DFT results

We ran r2SCAN+U on FeSn2F11 [Ibam] and found that its net spin moment is 0.00 Bohr magnetons per atom. We ran r2SCAN shifted to the HSE06 gap on Rb2EuP2O7 [C2/c] and found that its calculated onset energy in excess of the band gap Eg is 1.47 eV, its absorption threshold for vertical transitions at α = 10 μm⁻¹ is 4.47 eV, its direct-transition absorption coefficient α(589 nm) is 0.00 per μm and its ideal PCE at 0.5 μm absorber thickness (direct transitions only) is 1.5 %. When YMg2Bi2 [P-3m1] is calculated with r2SCAN+rVV10, the ωp is 3.67 eV, the root-mean-square Fermi velocity is 5.75 ×10⁵ m/s, the bulk resistivity × electron mean free path is 22.4 ×10⁻¹⁶ Ω m², the minimum plasma energy ħω_p is 0.95 eV, the ωp,max is 4.44 eV and the resistivity–mean free path product along the best axis is 15.4 ×10⁻¹⁶ Ω m². We ran r²SCAN on Ba3SnS [Pnma] and found that its incompressibility is 28 GPa. When holes in Al2GeO [I-42d] is calculated with HSE06 + spin-orbit coupling, the maximum power factor per unit relaxation time (PF/τ) at 300 K is 5.6 ×10¹⁰ W/(m K² s), the maximum power factor per unit relaxation time (PF/τ) at 600 K is 19 ×10¹⁰ W/(m K² s) and the maximum power factor per unit relaxation time (PF/τ) at 900 K is 36 ×10¹⁰ W/(m K² s). We ran r2SCAN+rVV10 on Al(110) grown on hexagonal Si3N4(10-10), coincidence cell 2 and found that its shortest distance across the interface is 2.03 Å and its interface dipole is -0.282 eV. When Cs5ClF4 [C2/m] is calculated with r2SCAN+rVV10, the electron m* at 17° relative to [101] is 0.46 m0, the electron effective mass along b is 0.48 m0 and the me* along [10−1] is 0.50 m0. As measured, MgTi2O5 (Cmcm) has a linear thermal expansion coefficient of 10.2 10⁻⁶/K (pseudobrookite, 298 to 873 K, in situ neutron powder diffraction) and a linear thermal expansion coefficient of 8.22 10⁻⁶/K (298 to 773 K). When magnesium dititanate [Cmcm] is calculated with a learned potential, quasi-harmonic to first order, on a structure that the potential relaxed and DFT didn't, the direction-averaged linear CTE at 300 K (MLIP) is 6.6 ×10⁻⁶ K⁻¹, the average linear CTE (300–1000 K, MLIP) is 8.2 ×10⁻⁶ K⁻¹, the MLIP-predicted mode-averaged Gruneisen parameter at T = 300 K is 1.29, the thermal pressure coefficient αK_T at 300 K (MLIP) is 3.43 MPa/K, the lattice thermal expansion coefficient (1/a)(da/dT) at 300 K with an ML potential is 2.3 ×10⁻⁶ K⁻¹ and the linear thermal expansivity parallel to b at T = 300 K (machine-learned force field) is 7.3 ×10⁻⁶ K⁻¹. When Ta3GaN [Cmcm] is calculated with r²SCAN, the elastic stiffness constant C11 is 343 GPa, the elastic stiffness constant C12 is 204 GPa, the elastic stiffness constant C13 is 201 GPa, the elastic stiffness constant C22 is 336 GPa, the elastic stiffness constant C23 is 150 GPa and the elastic stiffness constant C33 is 439 GPa. When a native Zr interstitial (Zr_i) in t-zirconium oxide is calculated with r2SCAN with HSE06 band edges (remark: further charges may be stable), the (+/0) thermodynamic transition level above the valence band edge is 4.17 eV and the (+/0) thermodynamic transition level below the conduction band edge is 1.54 eV. We ran r²SCAN on TlCr3Se5 [C2/m] and found that its formation energy relative to the convex hull is 0.0 meV atom⁻¹, its E_coh per atom is 3.61 eV atom⁻¹, its mass density is 6.24 g/cm3 and its ΔHf (incl. SOC) is -0.790 eV atom⁻¹. When ordered Ge0.5Sn0.5S0.5Te0.5 [P21/m] is calculated with PET-OMAD-S (machine-learned potential), the lowest optical phonon frequency at Γ (imaginary shown as negative) is -47.43 1/cm. In experiments on VO2 (Pnma), the volume is 11.21 Å³/atom (diffraction). When paramontroseite vanadium dioxide is calculated with GGA-PBEsol, the volume per atom is 10.4 Å^3/atom. We ran r2SCAN with HSE06 band edges on a native O interstitial (O_i) in SrZr(PO4)2 [P-1] (at the chemical potential limit most favorable to the defect) and found that its formation energy (EF = Eg/2) is 3.07 eV. When SrCaLa2Ir [P4/mmm] is calculated with r²SCAN, the Sr-4d N(EF) per eV per Sr atom is 0.64, the Ca-3d N(EF) per eV per Ca atom is 0.28, the La-5d N(EF) per eV per La atom is 0.72, the La-4f N(EF) per eV per La atom is 0.066 and the Ir-5d N(EF) per eV per Ir atom is 0.14. When TaNb2Ge6 [C222] is calculated with r2SCAN+D3(BJ) (remark: doubtful: it includes the strain energy of another functional's geometry), the formation energy from the elements is -0.33 eV atom⁻¹. When K2HfS3 [Cmcm] is calculated with r2SCAN+rVV10, the calculated direct gap Eg,dir with spin-orbit coupling included is 2.11 eV. When AgTeF6 [P-31c] is calculated with HSE06, the calculated band gap is 0.00 eV. We ran r²SCAN on a (013)-oriented Y8Si11 surface [Imm2] (outermost layer Si, subsurface Y) and found that its work function φ is 3.95 eV. We ran r2SCAN shifted to the HSE06 gap on KGaPH [P3m1] and found that its absorption threshold for vertical transitions at α = 1 μm⁻¹ is 2.78 eV, its calculated onset energy in excess of the band gap Eg is 0.02 eV, its absorption threshold for vertical transitions at α = 10 μm⁻¹ is 3.14 eV, its direct-transition absorption coefficient α(589 nm) is 0.00 per μm and its ideal PCE at 0.5 μm absorber thickness (direct transitions only) is 7.3 %. When C11H15ClN4 [P21] is calculated with r2SCAN+rVV10 shifted to the HSE06 gap, the absorption threshold for vertical transitions at α = 1 μm⁻¹ is 5.42 eV, the calculated onset energy in excess of the band gap Eg is 0.00 eV, the absorption threshold for vertical transitions at α = 10 μm⁻¹ is 5.98 eV, the direct-transition absorption coefficient α(589 nm) is 0.00 per μm and the ideal PCE at 0.5 μm absorber thickness (direct transitions only) is 0.0 %. When ZnCrF6 [R-3] (-2.4% uniaxial strain along [0001]) is calculated with HSE06, the lowest optical phonon frequency at Γ (imaginary shown as negative) is 86.92 1/cm. We ran r2SCAN+rVV10 on C15H12Ag2N4O6S [P-1] and found that its hole DOS effective mass is 9.4 m0, its NV (300 K) is 7.3e+20 cm^-3 and its valence-band separation Ev1 − Ev2 is 0.09 eV. When the (110) surface of In2BiSb [I-42d] is calculated with r2SCAN+rVV10, the surface ionisation energy is 4.49 eV.